Calculated properties

Task: estimate the r2SCAN result for YHfNi (P4/nmm).
Answer: unscreened Drude plasma frequency ħω_p 3.26 eV, minimum principal-axis bare plasma energy ħω_p,min 2.99 eV, lowest plasmon frequency 13.44 eV, solar absorptivity of the opaque material 50 %, visible light transmission (VLT) through a 10 nm film 28 % and width of the hyperbolic region 0.00 eV

Q: What does r2SCAN give for Ti5InSb2 (I4/mcm)?
A: The σ_abs/V for a small spherical nanoparticle in water at λ = 400–700 nm is 15 μm²/μm³ and the σ_abs/V for a small spherical nanoparticle in water at λ = 700–1350 nm is 5.8 μm²/μm³.

Q: What does r2SCAN+U give for CoP3O9 (Pccn)?
A: The shortest P–O bond length is 1.49 angstrom and the shortest Co–O bond length is 1.88 angstrom.

Q: What does r2SCAN give for BeAgVO4 (I-4)?
A: The wavenumber of the lowest-lying optical phonon at the Brillouin zone centre (negative if imaginary) is 73.47 cm-1, the relative permittivity εr (electronic contribution, averaged over directions) is 4.090, the directionally averaged long-wavelength refractive index is 2.022 and the birefringence Δn (ne − no) is -0.200.

Task: estimate the r2SCAN result for Mg2Au5Ga (I4/mmm).
Answer: worst-axis resistivity scaling figure of merit ρ0 × λ 12.9 ×10⁻¹⁶ Ω m²

Task: estimate the r2SCAN result for Ag5Pb2O6 (P-31m).
Answer: volume 15 Å^3/atom
When it is measured, the volume is 15.03 Å³/atom (diffraction).

Task: estimate the r2SCAN result for Li2CdI4 (P-42m) (+2.4% biaxial strain in (001), no Poisson relaxation).
Answer: wavenumber of the lowest-lying optical phonon at the Brillouin zone centre (negative if imaginary) 40.27 cm-1, relative permittivity εr (electronic contribution, averaged over directions) 3.326, directionally averaged long-wavelength refractive index 1.824 and birefringence Δn (ne − no) 0.009

Task: estimate the r2SCAN with HSE06 band edges result for a Cu interstitial defect (Cu_i) in B3 beryllium sulphide (at the defect's most favorable μ limit) (remark: further charges may be stable).
Answer: formation energy in the +1 charge state with the Fermi level at the valence band maximum 0.47 eV and formation energy in the -1 charge state with the Fermi level at the valence band maximum 8.16 eV

Q: What does r2SCAN give for Ti6Al2O (Fm-3m)?
A: The ΔHf is -0.9 eV/atom.

Task: estimate the r2SCAN+rVV10 result for MoO2 (Pbcn) (no spin).
Answer: ΔHf -2.1 eV/atom
In experiments on MoO2 (P21/c), the formation enthalpy is -588.9 kJ/mol (298 K).

Task: estimate the r2SCAN result for HgCdO2 (C2/m).
Answer: net magnetization 0.0 Bohr magnetons per atom

Q: What does r2SCAN give for YBiO4 (I41/a)?
A: The mh* (ab plane) is 5.7 m_0 and the hole effective mass along the c axis is 2.8 m_0.

Task: estimate the HSE06 result for I replacing Te (ITe) in monoclinic gallium(II) telluride (on the 4i (0.04, 0, 0.33) site).
Answer: ε(1-/1+) − Ev 1.43 eV and Ec − ε(1-/1+) 0.26 eV

Q: What does r2SCAN+rVV10 give for the (111) Sc2Cd2O surface (Fd-3m)?
A: The E_surf is 1.1 J/m².

Task: estimate the r2SCAN result for Sn substituting for Ti in Ti2Rh (I4/mmm) (1 in 18).
Answer: substitutional energy 0.3 eV

Task: estimate the r2SCAN+rVV10 with HSE06 band edges result for a Cs-on-Cd antisite defect (CsCd) in CsNiCl3-type caesium cadmium bromide (at the defect's most favorable μ limit) (remark: further charges may be stable).
Answer: defect formation enthalpy with the Fermi energy at midgap 1.53 eV